Comparing methods with experiment: volume

ICl (P21/c). Calculations give 33.1 Å³/atom with revPBE+D3, 37.34 Å³/atom with r2SCANh, 37.29 Å³/atom with r²SCAN, 29.4 Å³/atom with DFT-LDA, 37.84 Å³/atom with vdW-DF2, 34.89 Å³/atom with r2SCAN+D4, 33.43 Å³/atom with rev-vdW-DF2 and 35.75 Å³/atom with GGA-PBEsol. Measurements give 35.72 Å³/atom (diffraction).

Ag6SiO4(SO4) (I41/amd). Calculations give 13.3 Å³/atom with r2SCAN+rVV10, 14.29 Å³/atom with MACE-MPA-0 (machine-learned potential), 13.58 Å³/atom with r2SCANh, 13.56 Å³/atom with r²SCAN and 13.23 Å³/atom with GGA-PBEsol. Experiment gives 13.75 Å³/atom (diffraction).

CaFe2P2 (I4/mmm). Calculations give 14.34 Å³/atom with PET-MAD-S 1.6 (machine-learned potential), 14.45 Å³/atom with PET-OMat-S (machine-learned potential), 15.67 Å³/atom with r2SCAN+rVV10, 13.84 Å³/atom with GGA-PBEsol, 14.55 Å³/atom with GGA-PBE, 14.78 Å³/atom with MACE-MPA-0 (machine-learned potential) and 16.03 Å³/atom with r²SCAN. Measurements give 14.84 Å³/atom (diffraction).

C4H13GaN2 (P-1). Calculations give 8.308 Å³/atom with rVV10, 8.405 Å³/atom with HSE06+D3 and 8.228 Å³/atom with r2SCAN+rVV10. Experiment gives 9.65 Å³/atom (213 K, diffraction).

LiPt (P-6m2). Calculations give 13.43 Å³/atom with PET-OMAD-S (machine-learned potential), 13.6 Å³/atom with r²SCAN, 13.94 Å³/atom with GGA-PBE, 13.46 Å³/atom with GGA-PBEsol, 13.46 Å³/atom with r2SCAN+D4, 13.08 Å³/atom with DFT-LDA, 14.36 Å³/atom with MACE-MPA-0 (machine-learned potential) and 14.61 Å³/atom with BLYP. In the lab it is 13.62 Å³/atom (diffraction).

Pr2W2O9 (P21/c). Calculations give 13.06 Å³/atom with HSE and 13.07 Å³/atom with r²SCAN. Measurements give 12.95 Å³/atom (diffraction).

BaPt2Cd4 (P42/mnm). Calculations give 23.38 Å³/atom with GGA-PBE and 22.68 Å³/atom with r²SCAN. Measurements give 22.34 Å³/atom (293 K, diffraction).

Li2Pt3B (P4332). Calculations give 13.14 Å³/atom with rev-vdW-DF2, 12.97 Å³/atom with HSE, 13.03 Å³/atom with r²SCAN, 13.28 Å³/atom with GGA-PBE, 12.54 Å³/atom with DFT-LDA, 13.09 Å³/atom with vdW-DF3-opt2, 12.85 Å³/atom with GGA-PBEsol and 12.99 Å³/atom with PBE0. Measurements give 12.84 Å³/atom (diffraction).

PrFeSi2 (Cmcm). Calculations give 17.6 Å³/atom with PET-OMat-S (machine-learned potential), 16.38 Å³/atom with GGA-PBEsol, 18.06 Å³/atom with r²SCAN and 17.68 Å³/atom with GGA-PBE. In the lab it is 17.55 Å³/atom (diffraction).

Ca3Al2N4 (P21/c). Calculations give 13.56 Å³/atom with r²SCAN. Experiment gives 13.71 Å³/atom (293 K, diffraction).

SrAl2O4 (P63). Calculations give 13.74 Å³/atom with r²SCAN. In the lab it is 13.96 Å³/atom (diffraction).

BaAl2Te4 (P4/nbm). Calculations give 33.91 Å³/atom with GGA-PBEsol, 36.59 Å³/atom with PET-OMat-S (machine-learned potential), 36.31 Å³/atom with GGA-PBE, 32.78 Å³/atom with DFT-LDA, 36.05 Å³/atom with r²SCAN, 32.83 Å³/atom with HSE06+D3, 35.52 Å³/atom with HISS and 35.74 Å³/atom with HSE. Experiment gives 34.77 Å³/atom (diffraction).